| Crystal | Space group | Method | Remark | Result | experiment |
|---|---|---|---|---|---|
| Mo3Co2Si3 | Cmcm | r2SCAN | - | magnetic moment per atom 0.2 μB/atom | - |
| InGa2Al2P5 | I-4m2, tetragonal | PET-OMAD-S (machine-learned potential) | - | average volume per atom 21 Å³/atom | - |
| PaSiO4 | I4_1/amd, tetragonal | r2SCAN | - | Si-site V_zz -1.89 ×10²¹ V/m²; η_Q(Si) 0.00; O-site V_zz 4.99 ×10²¹ V/m²; η_Q(O) 0.32; magnitude of C_Q(O) 3.09 MHz; highest-frequency O NQR line 0.910 MHz | - |
| PuBr2F | P63/mmc | r²SCAN+rVV10 | - | magnitude of the spin contribution to the plutonium magnetic moment in the presence of SOC 4.29 μ_B; spin contribution to the total magnetic moment with SOC 4.84 μB per formula unit | - |
| C8H12CdN10O2 | Cc | r²SCAN+rVV10 | - | shortest N–H distance 1.04 angstrom; shortest C–H distance 1.09 angstrom; shortest C–O distance 1.23 angstrom; shortest N–N distance 1.29 angstrom; shortest C–N distance 1.33 angstrom; shortest Cd–N distance 2.24 angstrom | - |
| Co5Ni6Pt | Cmmm, orthorhombic | r2SCAN | - | DOS at E_F 0.71 per eV per atom | - |
| HfFe2Pd9 | P4/mmm, tetragonal | r2SCAN | - | average volume per atom 15 Å³/atom | - |
| Cu(111) (Fm-3m) on a ZrSe3(001) (P2_1/m) substrate | - | r²SCAN+rVV10 | - | minimum atom–atom distance between film and substrate 2.49 angstrom; interface dipole potential step ΔV 0.0409 eV | - |
| Y6SbAs2P3 | C2/m | r2SCAN | - | Y 4d partial density of states at the Fermi level per eV per Y atom 0.10; Sb 5s partial density of states at the Fermi level per eV per Sb atom 0.00; Sb 5p partial density of states at the Fermi level per eV per Sb atom 0.14; As 4s partial density of states at the Fermi level per eV per As atom 0.00; As 4p partial density of states at the Fermi level per eV per As atom 0.076; P 3p partial density of states at the Fermi level per eV per P atom 0.063 | - |
| BaSr2CdTe4 | P2/m, monoclinic | MS-PBEl | - | hole effective mass (harmonic mean over directions) 0.381 m₀ | - |
| BaMgPF | P4/nmm, tetragonal | r2SCAN | - | Ba-projected mean phonon frequency 95 cm⁻¹; Mg-projected mean phonon frequency 258 cm⁻¹; P-projected mean phonon frequency 231 cm⁻¹; F-projected mean phonon frequency 226 cm⁻¹ | - |
| inverse perovskite Ba3SiO | - | HSE06 | - | calculated energy band gap 0.7 eV | band gap 0.62 eV (orthorhombic inverse perovskite, ceramic, 300 K, diffuse reflectance) |
| WPd2Au | P4/mmm | r2SCAN | - | shortest W–Pd distance 2.74 angstrom; shortest Au–Au distance 2.78 angstrom | - |
| crystalline AlTa in contact with HfO2, interfacial oxygen 7 nm⁻² | - | r²SCAN with HSE06 band edges | a learned potential made the glass; doubtful | barrier height Φ_Bp 4.102 eV | - |
| BaGaAlO4 | C2, monoclinic | r2SCAN | - | Froehlich coupling parameter of the electron polaron 2.98; polaronic binding energy of a conduction electron 135 meV; electron polaron mass 0.80 m₀; Fröhlich polaron coupling constant for holes 7.43; average LO phonon energy 43 meV | - |
| CaBi2InO6 | R3 | r²SCAN shifted to the HSE06 gap | - | real part of the refractive index at 589 nm with the electric field perpendicular to c 2.38; index of refraction for c-polarized light (589 nm) 2.15 | - |